Within r2SCAN, aragonite-type strontium carbonate (SrCO3) is found to have a lattice vibrational entropy at 50 K of 7.0 J/(mol K), a lattice vibrational entropy at 100 K of 28.0 J/(mol K), a lattice vibrational entropy at 200 K of 68.0 J/(mol K), a lattice vibrational entropy at 298 K of 98.0 J/(mol K), a lattice vibrational entropy at 600 K of 163.0 J/(mol K) and a lattice vibrational entropy at 1000 K of 219.0 J/(mol K). In the lab, it shows a standard entropy of 97.1 J/(mol K) (orthorhombic, 298 K).
Within r2SCAN, Sc2Ru3Sn5 [I-43m] is found to have a hull distance of 36 meV per atom, a cohesive energy E_c of 4.74 eV/atom, a DOS at the Fermi level of 0.47 per eV per atom, an unenhanced Sommerfeld coefficient γ of 11.0 mJ/(mol K²), a theoretical density of 8.09 g/cm³ and a formation energy per atom including spin-orbit coupling of -0.412 eV/atom.
a-(SiO2)0.795(B2O3)0.205 was studied in r2SCAN+rVV10 (remark: a learned potential made the glass), where its vibrational entropy S_vib at 300 K equals 1.68 k_B per atom and its zero-point vibrational energy equals 113 meV per atom.
La4RhPtTe2 [P2/m] was studied in r2SCAN+rVV10, where its hull distance equals 46 meV per atom, its cohesive energy E_c equals 5.61 eV/atom, its DOS at the Fermi level equals 0.75 per eV per atom, its unenhanced Sommerfeld coefficient γ equals 14.24 mJ/(mol K²), its theoretical density equals 7.59 g/cm³ and its formation energy per atom including spin-orbit coupling equals -1.368 eV/atom.
PtIn in which aluminum replaces 2 of 10 indium atoms was studied in r2SCAN, where its reaction volume change ΔV/V_0 (elements → compound) equals -8.16 %, its enthalpy of formation equals -0.6669 eV/atom and its formation energy relative to competing phases equals 0.0287 eV/atom.
Sr2Pd4Ga3Bi [P-4m2] was studied in r2SCAN, where its hull distance equals 125 meV per atom, its cohesive energy E_c equals 3.78 eV/atom, its DOS at the Fermi level equals 0.41 per eV per atom, its unenhanced Sommerfeld coefficient γ equals 9.6 mJ/(mol K²), its theoretical density equals 7.96 g/cm³ and its formation energy per atom including spin-orbit coupling equals -0.689 eV/atom.
D022 niobium trialuminide (NbAl3) [I4/mmm] was studied in PBEsol+DMFT, where its electronic specific heat coefficient equals 1.720 mJ/(mol K²).
Ti2TaSn [P42/mmc] (+2% (001) biaxial strain) was studied in PBEsol+DMFT, where its electronic specific heat coefficient equals 24.260 mJ/(mol K²).
Within r2SCAN, Ta (tantalum metal) [P-421m] is found to have a constant-volume heat capacity (Cv, 50 K) of 9.8 J/(mol K), a constant-volume heat capacity (Cv, 100 K) of 18.7 J/(mol K), a constant-volume heat capacity (Cv, 200 K) of 23.1 J/(mol K), a constant-volume heat capacity (Cv, 298 K) of 24.1 J/(mol K), a constant-volume heat capacity (Cv, 600 K) of 24.7 J/(mol K) and a constant-volume heat capacity (Cv, 1000 K) of 24.9 J/(mol K). When Ta (Im-3m) is measured, the heat capacity is 25.33 J/(mol K) (295 K).
Ta7Ru6B8 [P6/m] was studied in r2SCAN, where its hull distance equals 0.0 meV per atom, its cohesive energy E_c equals 7.52 eV/atom, its DOS at the Fermi level equals 0.43 per eV per atom, its unenhanced Sommerfeld coefficient γ equals 21.2 mJ/(mol K²), its theoretical density equals 13.34 g/cm³ and its formation energy per atom including spin-orbit coupling equals -0.708 eV/atom.
La2RuRh4B4 [Fmmm] was studied in r2SCAN, harmonic, where its r2SCAN first phonon gap ω_top/ω_bottom (no gap = 1) equals 1.34, its r2SCAN zero-point vibrational energy equals 52.0 meV per atom and its phonon entropy at 298 K calculated with r2SCAN equals 276 J/(mol K).
Within r2SCAN, BaSrAuGeSi2 [Fmmm] is found to have a hull distance of 17 meV per atom, a cohesive energy E_c of 4.09 eV/atom, a DOS at the Fermi level of 0.17 per eV per atom, an unenhanced Sommerfeld coefficient γ of 2.46 mJ/(mol K²), a theoretical density of 5.99 g/cm³ and a formation energy per atom including spin-orbit coupling of -0.693 eV/atom.
The (10-10) facet of MoCo5 [P-62m] (3.8 Å thick film) was studied in PBEsol+DMFT, where its electronic specific heat coefficient equals 201.18 mJ/(mol K²).
Within r2SCAN, Cu3Al [Pnma] is found to have a hull distance of 43 meV per atom, a cohesive energy E_c of 3.97 eV/atom, a DOS at the Fermi level of 0.30 per eV per atom, an unenhanced Sommerfeld coefficient γ of 2.88 mJ/(mol K²) and a theoretical density of 7.43 g/cm³.
Within r2SCAN+DMFT at 600 K with a fixed double counting, DyCoGe [Pnma] (remark: 4f levels left out) is found to have a magnetic-ion contribution to the states at the poorer edge of the DMFT gap (0 if there is no gap or a wide band sets it) of 0.00 % and an electronic heat capacity coefficient by DMFT of 6.6 mJ/(mol K²).
Within r2SCAN, Ce2AgO2Se2 [P-4m2] is found to have a hull distance of 0.0 meV per atom, a cohesive energy E_c of 5.58 eV/atom, a DOS at the Fermi level of 0.90 per eV per atom, an unenhanced Sommerfeld coefficient γ of 14.91 mJ/(mol K²) and a theoretical density of 6.85 g/cm³.
Pu2C3 [I-43d] was studied in r2SCAN, where its hull distance equals 0.0 meV per atom, its cohesive energy E_c equals 6.15 eV/atom, its DOS at the Fermi level equals 0.53 per eV per atom, its unenhanced Sommerfeld coefficient γ equals 6.30 mJ/(mol K²), its theoretical density equals 12.22 g/cm³ and its formation energy per atom including spin-orbit coupling equals -0.300 eV/atom. When it is measured, the cohesive energy is 6.15 eV per atom (cubic, atomization energy from thermochemical data at 298 K), the Sommerfeld coefficient is 90 mJ/(mol K²) (from 6.3 to 20 K, from the heat capacity, on a polycrystal), the density is 12.7 g/cm³ (theoretical density) and the formation enthalpy is -149.4 kJ/mol (298 K).
Within r2SCAN, NiAl3 with Ag on 1 of 8 Ni sites is found to have a reaction volume change ΔV/V_0 (elements → compound) of -0.56 %, an enthalpy of formation of -0.3455 eV/atom and a formation energy relative to competing phases of 0.0175 eV/atom.
Within PBEsol+DMFT, karelianite (vanadium(III) oxide) (V2O3) is found to have an electronic specific heat coefficient of 77.65 mJ/(mol K²).
MnCoGe [P-62m] was studied in r2SCAN, where its hull distance equals 0.0 meV per atom, its cohesive energy E_c equals 4.18 eV/atom, its DOS at the Fermi level equals 0.27 per eV per atom, its unenhanced Sommerfeld coefficient γ equals 1.89 mJ/(mol K²) and its theoretical density equals 7.86 g/cm³.
Within PET-OMat, harmonic, at constant volume, on a structure that the potential relaxed and DFT didn't, Sr3Cu2O4 [Cmcm] is found to have a constant-volume heat capacity C_V at 298 K (MLIP, harmonic approximation) of 200.7 J/(mol K).
Within PBEsol+DMFT, Co4Al3Si [P4/mmm] (at a pressure of 5 GPa) is found to have an electronic specific heat coefficient of 21.288 mJ/(mol K²).
Within r2SCAN, V8Mo [I4/mmm] is found to have a hull distance of 14 meV per atom, a cohesive energy E_c of 4.81 eV/atom, a DOS at the Fermi level of 1.32 per eV per atom, an unenhanced Sommerfeld coefficient γ of 27.90 mJ/(mol K²) and a theoretical density of 6.82 g/cm³.
Pt3NiSe8 [R-3m] was studied in PBEsol+DMFT, where its electronic specific heat coefficient equals 7.22 mJ/(mol K²).
Y8GeAs3Te4 [R-3m] was studied in r2SCAN+rVV10, where its hull distance equals 3 meV per atom, its cohesive energy E_c equals 5.33 eV/atom, its DOS at the Fermi level equals 0.34 per eV per atom, its unenhanced Sommerfeld coefficient γ equals 13.0 mJ/(mol K²), its theoretical density equals 5.88 g/cm³ and its formation energy per atom including spin-orbit coupling equals -1.697 eV/atom.
AgCuIn2Te4 [I-4] was studied in r2SCAN+rVV10, where its constant-volume heat capacity (Cv, 50 K) equals 98.4 J/(mol K), its constant-volume heat capacity (Cv, 100 K) equals 158.4 J/(mol K), its constant-volume heat capacity (Cv, 200 K) equals 187.2 J/(mol K), its constant-volume heat capacity (Cv, 298 K) equals 193.6 J/(mol K), its constant-volume heat capacity (Cv, 600 K) equals 198.4 J/(mol K) and its constant-volume heat capacity (Cv, 1000 K) equals 199.2 J/(mol K).
a-(SnO2)0.61(ZnO)0.2(HfO2)0.19 was studied in r2SCAN+rVV10 (remark: a learned potential made the glass), where its vibrational entropy S_vib at 300 K equals 2.45 k_B per atom and its zero-point vibrational energy equals 66.8 meV per atom.
Ti4Cr2Ge5 [Ibam] (double counting: fixed, bands: r2scan, kelvin: 600) was studied in r2SCAN+DMFT at 600 K with a fixed double counting, where its magnetic-ion contribution to the states at the poorer edge of the DMFT gap (0 if there is no gap or a wide band sets it) equals 0.00 % and its electronic heat capacity coefficient by DMFT equals 22.2 mJ/(mol K²).
Within r2SCAN, Ca2AgSn [P4/mmm] is found to have a hull distance of 58 meV per atom, a cohesive energy E_c of 3.11 eV/atom, a DOS at the Fermi level of 0.39 per eV per atom, an unenhanced Sommerfeld coefficient γ of 3.64 mJ/(mol K²), a theoretical density of 4.79 g/cm³ and a formation energy per atom including spin-orbit coupling of -0.538 eV/atom.
Ca3Pd2Zn9 [Immm] was studied in r2SCAN, where its hull distance equals 20 meV per atom, its cohesive energy E_c equals 2.38 eV/atom, its DOS at the Fermi level equals 0.40 per eV per atom, its unenhanced Sommerfeld coefficient γ equals 13.3 mJ/(mol K²) and its theoretical density equals 6.09 g/cm³.
Within r2SCAN, Cs2LaF6 [P-62m] is found to have a hull distance of 65 meV per atom, a cohesive energy E_c of 4.45 eV/atom, a DOS at the Fermi level of 1.09 per eV per atom, an unenhanced Sommerfeld coefficient γ of 23.04 mJ/(mol K²) and a theoretical density of 4.81 g/cm³.
Within r2SCAN, NbMoS3 [P21/m] is found to have a hull distance of 58 meV per atom, a cohesive energy E_c of 5.24 eV/atom, a DOS at the Fermi level of 0.29 per eV per atom, an unenhanced Sommerfeld coefficient γ of 3.45 mJ/(mol K²) and a theoretical density of 5.45 g/cm³.